Calculated properties

## Ga2O3 (gallium oxide), slab model of the (0001) surface, approx. thickness 9 Å, In instead of the outermost Ga
HSE06@PBE results
calculated smallest valence-to-conduction band gap at the same k-point: 3.256 eV

## InAl2N3 (indium aluminum nitride) (P3m1)
GW (G0W0 from PBE) results
calculated smallest valence-to-conduction band gap at the same k-point: 2.262 eV

## LiI (lithium iodide) (Fm-3m), ε_biax = +1.5% in the (001) plane
GW (G0W0 from PBE) results
calculated smallest valence-to-conduction band gap at the same k-point: 5.987 eV
experiment: unstrained LiI (Fm-3m): band gap = 6.0 eV

## Sc3Ga5BAl3N12 (P31m), -3% biaxial strain in the (10-10) plane, other dimensions held
PBE0 results
calculated smallest valence-to-conduction band gap at the same k-point: 4.373 eV

## wurtzite beryllium oxide
PBEsol results
calculated smallest valence-to-conduction band gap at the same k-point: 7.617 eV
experiment: band gap = 10.6 eV

## KTaO3 (potassium tantalate) (Pm-3m), ε_biax = +0.75% in the (001) plane
HSE06@PBE results
calculated smallest valence-to-conduction band gap at the same k-point: 4.527 eV
experiment: unstrained KTaO3 (Pm-3m): smallest direct gap = 4.35 eV (single crystal, spectroscopic ellipsometry)

## LiCaGaAs2 (P3m1), -3.6% biaxial strain in the (0001) plane, other dimensions held
r2SCAN0 results
calculated smallest valence-to-conduction band gap at the same k-point: 1.607 eV

## zinc blende aluminum phosphide, ε_biax = -2% in the (001) plane
GW (G0W0 from PBE) results
calculated smallest valence-to-conduction band gap at the same k-point: 4.231 eV
experiment: unstrained AlP (F-43m): smallest direct gap = 3.6 eV (298 K)

## rock salt lithium chloride
HSE06@PBE results
calculated smallest valence-to-conduction band gap at the same k-point: 7.872 eV
experiment: band gap = 9.5 eV (rock-salt, approximate)

## CuInS2 (copper indium sulfide) (P6_3/mmc)
PBEsol results
calculated smallest valence-to-conduction band gap at the same k-point: 0.965 eV
experiment: CuInS2 (chalcopyrite, I-42d): band gap = 1.5 eV

## cubic calcium fluoride, ε_biax = +4.5% in the (001) plane
PBE0@PBE results
calculated smallest valence-to-conduction band gap at the same k-point: 9.812 eV
experiment: unstrained CaF2 (Fm-3m): smallest direct gap = 12.1 eV (far-UV reflectance)

## rhombohedral perovskite lanthanum aluminate, at 2 GPa
HSE06@PBE results
calculated smallest valence-to-conduction band gap at the same k-point: 5.942 eV
experiment: LaAlO3 (perovskite, R-3c) at ambient pressure: band gap = 5.6 eV

## GaAlAsSb (P3m1), (11-20) facet, 8.5-Å-thick slab
HSEsol results
calculated smallest valence-to-conduction band gap at the same k-point: 1.733 eV

## SrMg2Sb2 (strontium magnesium antimonide) (P-3m1)
r2SCAN+D3(BJ) results
calculated smallest valence-to-conduction band gap at the same k-point: 2.106 eV

## In2GaAlAs4 (indium gallium aluminum arsenide) (P-42m)
WC results
calculated smallest valence-to-conduction band gap at the same k-point: 0.189 eV

## ZrPtS4 (zirconium platinum sulfide) (P2/m)
GW (G0W0 from PBE) results
calculated smallest valence-to-conduction band gap at the same k-point: 1.356 eV